r2SCAN meta-GGA run on Ta5VIrAu in No. 25 finished: density = 16.61 g/cm3, energy relative to competing phases = 65 meV per atom, cohesive energy = 7.16 eV atom⁻¹, density of states at the Fermi energy = 0.68 per eV per atom
GFN1-xTB (tight binding) run on Ag4Br3Cl in No. 221 finished: B_0 = 55 GPa
r²SCAN+U run on KMnCl3 in No. 74 finished: V/N = 31.8 A^3/atom
DFT (PBEsol) run on rock-salt ZrN in No. 225, -3% biaxial strain parallel to (001), zero out-of-plane strain finished: average nearest-neighbor distance ⟨d_NN⟩ = 2.208 Å, shortest Zr nearest-neighbour distance = 2.208 Å, longest Zr bond length in the first coordination shell = 2.276 Å
MACE-MPA-0+D3(BJ) (machine-learned potential) run on ZrSnS4 in P2/m, sheet, 2 layers finished: cleaving energy = 0.44 J m-2
r²SCAN+rVV10 run on AlB2-type TaB2 in P6/mmm, (11-22) surface finished: surface energy γ = 2.05 J m-2
DFT-LDA run on RbBiS2 in No. 166 finished: magnetic moment per atom = 0.00 μ_B/atom
vdW-DF-C09 run on Ti2Ga in No. 194, (10-10) surface plane, 7.8 Å thick film finished: average DOS within approximately ±0.2 eV of the Fermi level = 1.568 states/eV per atom
DFT-LDA run on HfSeTe in No. 160 finished: V/N = 25.9 A^3/atom
r²SCAN, for the best-conducting or the mean polarisation run on Li2CuSn2 in No. 141 finished: energy of the lowest-lying plasmon mode for the most conducting or the mean polarization = 13.47 eV
a hybrid's calculation of manganese's light (HSE06 ΔSCF on r²SCAN+U's structure, scaled to measurement) run on CaHPO4 in No. 2 finished: Mn²⁺ photoluminescence (PL) energy = 1.79 eV
r²SCAN+rVV10 run on Ba3In2As4 in C2/c finished: electron DOS mass = 0.35 m_0, minimum directional electron effective mass = 0.17 m_0, electron effective mass in the heaviest direction = 1.49 m_0, energy separation to the next conduction band at the CBM = 0.24 eV, hole density-of-states effective mass = 0.57 m_0, hole effective mass in the lightest direction = 0.22 m_0
HSE with 33% exact exchange run on crystal of CuGaSe2 grown at anion share 1, copper share 1 and a temperature of 800 °C, with zinc doping of 10^20.2 per cm³ finished: log₁₀(p/cm⁻³) = 19.76, acceptor ionization energy E_A = 0.0408 eV, μ − μ_sat = -0.101 eV
DFT-LDA run on MgCdSe2 in No. 156 finished: calculated lowest direct band-gap energy E_dir = 1.254 eV
DFT (PBE) run on full-Heusler TiMnRh2 finished: density = 8.83 g/cm3, energy relative to competing phases = 8 meV per atom, cohesive energy = 5.71 eV atom⁻¹, density of states at the Fermi energy = 0.31 per eV per atom
HSE06 hybrid DFT run on TlAl2SbO6 in No. 12 finished: calculated direct band gap = 4.71 eV
r2SCAN meta-GGA run on Li2SrIr2O7 in No. 139 finished: density = 7.42 g/cm3, energy relative to competing phases = 118 meV per atom, cohesive energy = 4.78 eV atom⁻¹, density of states at the Fermi energy = 0.28 per eV per atom
PBEsol0 run on RbLiO in P4/nmm finished: calculated lowest direct band-gap energy E_dir = 2.988 eV
r2SCAN meta-GGA run on NaLiAu4 in No. 216 finished: density = 11.52 g/cm3, energy relative to competing phases = 46 meV per atom, cohesive energy = 3.08 eV atom⁻¹, density of states at the Fermi energy = 0.26 per eV per atom
DFT (PBEsol) run on monoclinic ZrO2, temperature: 300 finished: lattice thermal conductivity along the most conductive direction at room temperature from the Boltzmann transport equation with PBEsol = 11.38 W m⁻¹ K⁻¹, smallest principal value of the PBEsol lattice thermal conductivity tensor at room temperature = 8.40 W m⁻¹ K⁻¹, ratio of highest to lowest directional lattice thermal conductivity at room temperature from the Boltzmann transport equation with PBEsol = 1.35, average lattice thermal conductivity of the isotopically pure crystal at room temperature (BTE, PBEsol) = 10.21 W m⁻¹ K⁻¹, average phonon linewidth-to-frequency ratio at room temperature from the Boltzmann transport equation with PBEsol = 1.6 %, mean free path at which the normalised cumulative κ_ph reaches 0.5 at room temperature in PBEsol BTE calculations = 24.5 nm
r²SCAN+rVV10 run on BaCu8As4 in I4/m finished: formation enthalpy = -0.28 eV atom⁻¹
DFT (PBEsol) run on InGaAl6N8 in No. 12 finished: mean In-site bond distance (CN = 6) = 2.163 Å
PET-OMat-S (machine-learned potential) run on Al2SbP in No. 115 finished: mean phonon thermal conductivity κ_ph at a temperature of 300 K = 33.44 W m⁻¹ K⁻¹, lattice contribution to the thermal conductivity normal to the c axis at room temperature = 36.28 W m⁻¹ K⁻¹, c-axis lattice thermal conductivity at room temperature = 27.75 W m⁻¹ K⁻¹, mean κ_lat of the monoisotopic crystal at room temperature = 34.18 W m⁻¹ K⁻¹
r²SCAN+U+rVV10 run on WF3 in No. 221 finished: energy change from FM to the most stable non-FM ordering = -114 meV per magnetic atom
r2SCAN meta-GGA run on hexagonal Li3Sb finished: dominant Raman peak position (shifts > 50 cm⁻¹) = 260 1/cm, Raman efficiency of the most intense line above 50 cm⁻¹ = 468.5 10⁻⁹ per cm and steradian, differential Raman cross-section per unit volume summed over all non-LO lines above 50 cm⁻¹ = 894.3 10⁻⁹ per cm and steradian, area fraction of the most intense Raman band among all bands above 50 cm⁻¹ (excluding longitudinal modes) = 52 %, highest zone-centre vibrational wavenumber excluding the longitudinal-optical (LO) shift = 426 1/cm
r²SCAN+U run on Li5MnO6 in No. 12 finished: density = 3.08 g/cm3, density of states at the Fermi energy = 0.294 per eV per atom
r2SCAN meta-GGA run on MnNi3H in Pm-3m finished: magnetic moment per atom = 1.05 μ_B/atom
HSE06 hybrid DFT run on Rb2GeS3 in C2/m finished: calculated band gap = 3.39 eV
DFT (PBEsol) run on O3-NaCoO2 in R-3m, at 10 GPa finished: volume change = -5.660 %
r2SCAN meta-GGA run on BaNiN in No. 62 finished: V/N = 20.3 A^3/atom
r2SCAN meta-GGA run on monoclinic wolframite ScNbO4 finished: optical permittivity ε_opt = 4.98, lowest optical phonon frequency = 140 1/cm, highest zone-centre phonon wavenumber with the longitudinal-optical (LO) correction = 851 1/cm, largest principal refractive index = 2.29, largest principal Born effective charge of Sc = 5.15 e
r2SCAN meta-GGA run on BaIrSnF in No. 129 finished: magnetic moment per atom = 0.00 μ_B/atom